Simulation summary

Al<sub>3</sub>In<sub>4</sub>As<sub>6</sub>Sb [R3m, no. 160] by vdW-DF-cx (remark: doubtful: the gap is so narrow that the bands may be crossed or inverted) -> theoretical E<sub>g</sub> 0.13 eV
Sr3(BO3)P [P63/mmc] by r2SCAN -> bulk elastic modulus 61 GPa
Co<sub>2</sub>Fe<sub>13</sub> [C2/m, no. 12] by r2SCAN + spin-orbit coupling -> orbital magnetic moment of cobalt with spins along the b axis 0.065 μB
LaCaLi<sub>2</sub>F<sub>8</sub> [I-4, no. 82] by HSE06 -> theoretical E<sub>g</sub> (one spin channel) 10.30 eV
Pd<sub>4</sub>Mg<sub>8</sub>Sr [I4/mmm, no. 139] by r2SCAN -> strontium 4d density of states at the Fermi energy per eV per strontium atom 0.95, palladium 4d density of states at the Fermi energy per eV per palladium atom 0.13
CsF<sub>5</sub> [P6<sub>3</sub>/mmc, no. 194] by r2SCAN -> Cs 5p orbital occupancy per atom 6.0, occupied Cs 5p band centre relative to the VBM -4.57 eV, F 2p orbital occupancy per atom 5.1, occupied F 2p band centre relative to the VBM -2.87 eV
Bi<sub>2</sub>ZnHf<sub>6</sub> [P-62m, no. 189] by r2SCAN -> imaginary part of the interband dielectric function at 3 eV 14, imaginary part of the interband dielectric function at 5 eV 10
MoWZn<sub>2</sub>N<sub>4</sub> [P-6m2, no. 187] by r2SCAN -> n (E ⊥ c) 3.817, refractive index for light polarized along the c axis 3.007
FrAlN<sub>4</sub>H<sub>8</sub> [P4/n, no. 85] by r2SCAN+rVV10 -> volume 10.5 Å³ per atom
TcY<sub>6</sub>O<sub>12</sub> [R-3, no. 148] by r2SCAN -> total magnetic moment per atom 0.05 μB per atom
ZrCdN<sub>2</sub> [I4<sub>1</sub>/amd, no. 141], uniaxial strain ε = +1.5% along [001] by r2SCAN -> volume 13.1 Å³ per atom
La7Pt3 [P63mc], (0001) surface, ending in half a plane of La over 3 La by r2SCAN -> electron work function 2.59 eV
Cs3SO4H [P-43m], on the lattice of Cs3SO4F by HSE06 -> theoretical E<sub>g</sub> 3.80 eV
AuTi<sub>2</sub>Mg [I4/mmm, no. 139] by r2SCAN -> total magnetic moment per atom 0.00 μB per atom
Ir<sub>3</sub>WTi<sub>4</sub> [Im-3m, no. 229] by r2SCAN -> heat of formation -0.79 eV per atom
MgCu<sub>3</sub>K<sub>4</sub>F<sub>12</sub> [Cmmm, no. 65] by r2SCAN+U -> heat of formation -2.69 eV per atom
Be<sub>2</sub>Li<sub>2</sub>S<sub>3</sub> [C2/c, no. 15] by r2SCAN -> S 3p orbital occupancy per atom 4.8, occupied S 3p band centre relative to the VBM -2.32 eV
Sr<sub>5</sub>Sb<sub>3</sub>F [I4/mcm, no. 140], at a temperature of 600 K by r2SCAN+rVV10 -> phonon frequency below which 50% of the heat is carried 39 cm-1, phonon frequency below which 90% of the heat is carried 115 cm-1
GeO<sub>2</sub>, migration of the phosphorus interstitial, rutile, 3+ charge state by HSE06 (remark: this method missed its lab check) -> migration energy for three-dimensional diffusion 2.95 eV
hexagonal ZrO [P-62m], +1.6% uniaxial strain along [1-100], other dimensions held by HSE06 (remark: without LO-TO splitting) -> highest phonon wavenumber at q = 0 (without LO–TO splitting) 518 cm-1
In<sub>5</sub>Au<sub>6</sub> [C2/m, no. 12] by r2SCAN+SOC -> electronic density of states near the Fermi level (within about 0.4 eV) 0.324 states/eV per atom
NiSO4 [Cmcm] by LDA -> a-axis lattice constant 5.091 Å, b lattice parameter 7.711 Å, lattice constant c 6.107 Å [measured: a = 5.155, b = 7.842, c = 6.338 Å (diffraction, on the paper's own axes)]
Sr2Au6Si [Fm-3m] by r2SCAN -> average QTAIM charge of Sr 1.46 e, average QTAIM charge of Au -0.67 e, average QTAIM charge of Si 1.12 e
NiBaF<sub>4</sub> [Cmc2<sub>1</sub>, no. 36] by HSE06 -> theoretical minimum vertical gap between the valence and conduction bands 6.17 eV